Calculated properties

K2FeS2F (P-3m1) was studied in HSE06, where its calculated bandgap energy equals 1.97 eV.
SrAg2GeTe4 (I222) was studied in r²SCAN+rVV10, where its mean Ag Bader volume equals 23.1 Å^3, its mean Sr Bader volume equals 21.3 Å^3, its mean Ge Bader volume equals 19.1 Å^3 and its mean Te Bader volume equals 39.3 Å^3.
Within r2SCAN, Sc6FeSb2 (P-62m) is found to have a saturation magnetization of 0.045 T and a spin polarization at the Fermi level of 56 %.
CoPtCu (P4/nmm) was studied in r2SCAN, where its free-carrier plasma energy without interband screening equals 6.58 eV, its smallest eigenvalue of the unscreened plasma frequency tensor equals 5.78 eV, its −ε1/ε2 at 633 nm equals 0.55, its solar absorptivity of the opaque material equals 29 %, its T_vis of a 10 nm film equals 19 % and its width of the photon-energy range with hyperbolic dispersion equals 0.00 eV.
Within r2SCAN, Cu2GeO3 (Cc) is found to have an E_hull of 182 meV/atom, a cohesive energy Ec of 4.35 eV atom⁻¹ and a theoretical density of 5.52 g/cm³.
Within PET-OMat-S (machine-learned potential), Nb3GeC (Cmcm) is found to have a VRH shear modulus G of 89.07 GPa, a Hill-averaged Young's modulus of 231.8 GPa, a Γ-point frequency of the computational cell's topmost phonon branch of 656.1 1/cm, an isotropic Poisson ratio (VRH) of 0.301, a longitudinal acoustic velocity (polycrystalline average) of 6.246 km s⁻¹ and a polycrystalline transverse sound velocity of 3.330 km s⁻¹.
Within r²SCAN+rVV10, LaAg8Te6 (R-3) is found to have a shear modulus μ of 12.8 GPa, a Young's modulus (Y) of 33.9 GPa, a Poisson's ratio ν of 0.33, a theoretical density of 7.47 g/cm³, a bulk modulus under hydrostatic loading of 33.1 GPa and a universal anisotropy index A^U of 0.32.
Within r²SCAN+rVV10, Rb3PaS8 (I-42m) is found to have a calculated Eg^dir of 1.85 eV and a calculated Eg (with SOC) of 1.59 eV.
CaLaGaO4 (Pnma) was studied in r2SCAN, where its static dielectric constant equals 12.0. Experimentally, CaLaGaO4 (alloy, I4/mmm) has a static permittivity of 19.5 (microwave dielectric measurement).
Within r2SCAN, SrHfV2O8 (C2/m) is found to have a mean atomic volume of 15.3 A^3/atom.
Within r2SCAN, BaYCuS3 (Cmcm) (temperature: 300 K) is found to have a cubic-to-harmonic force ratio in percent at classical thermal displacements of 19, a percent of heat-carrying phonon scattering due to four-phonon processes of 13 and a percent of lattice heat conduction due to interband phonon tunneling of 6.
Rb3MnCl5 (I4/mcm) was studied in r²SCAN+U+rVV10, where its magnetic moment per atom equals 0.00 μB/atom.
SrIrRh2Ga4 (R-3m) was studied in r²SCAN+D3(BJ)+SOC, where its N(E) within ~0.4 eV of EF equals 0.377 states/eV per atom.
LaPdZnAl2 (Imm2) was studied in r2SCAN, where its small-sphere absorption in water over the 400–700 nm range equals 22 μm²/μm³ and its small-sphere absorption in water over the 700–1350 nm range equals 5.0 μm²/μm³.
Within r2SCAN, Hf2ZrPd4Sb4 (I-42m) is found to have an enthalpy of formation of -0.78 eV atom⁻¹.
perovskite MnVO3 (Pnma) was studied in r²SCAN+U, where its principal component of the electric field gradient at the manganese site equals -3.70 ×10²¹ V/m², its asymmetry parameter of the electric field gradient at Mn equals 0.69, its magnitude of the Mn quadrupole coupling constant equals 29.5 MHz, its position of the highest-frequency peak in the manganese NQR spectrum equals 8.22 MHz, its principal component of the electric field gradient at the vanadium site equals -2.86 ×10²¹ V/m² and its asymmetry parameter of the electric field gradient at V equals 0.82.
Within r²SCAN with HSE06 band edges, the O(i) defect in NaI3O8 (P-4) is found to have an unpaired-electron count n_unp at a net charge of +2 of 2, an unpaired-electron count n_unp at a net charge of +1 of 1 and an unpaired-electron count n_unp at a net charge of -2 of 0.00.
Within r²SCAN and r²SCAN+rVV10, ordered Mg0.5Cd0.5Se (P3m1) (remark: signs depend on the cell's orientation) is found to have an EO coefficient r22 of 1.73 pm/V, an EO coefficient r33 of 1.28 pm/V, an EO coefficient r13 of -0.98 pm/V and an EO coefficient r51 of -0.87 pm/V.
Within HSE06, C14H14N4 (P-1) is found to have a calculated Eg^dir of 4.38 eV and a calculated Eg (with SOC) of 4.31 eV.
ordered Na0.5Li0.5VSe1.5S0.5 (C2/m) was studied in PBEsol, where its bulk modulus equals 72 GPa.
Within r²SCAN+rVV10, an antimonene/ZnPS3 heterobilayer is found to have an interlayer binding energy of 11.77 meV Å⁻², a d_interlayer of 3.727 Å and an interface dipole Δ of 0.094 eV.
Within HISS, Ta2Se (P4/nmm) (+3% biaxial strain parallel to (001)) is found to have a N(E) within ~0.2 eV of EF of 0.448 states/eV per atom.
Within r2SCAN, TiMoSi4 (C2/m) is found to have a mean Ti Bader volume of 9.5 Å^3, a mean Mo Bader volume of 14.7 Å^3 and a mean Si Bader volume of 14.5 Å^3.
Ba7Ca2Si12O15(CN2)6N8 (P1) was studied in PBE0, where its magnetic moment per atom equals 0.00 μB/atom.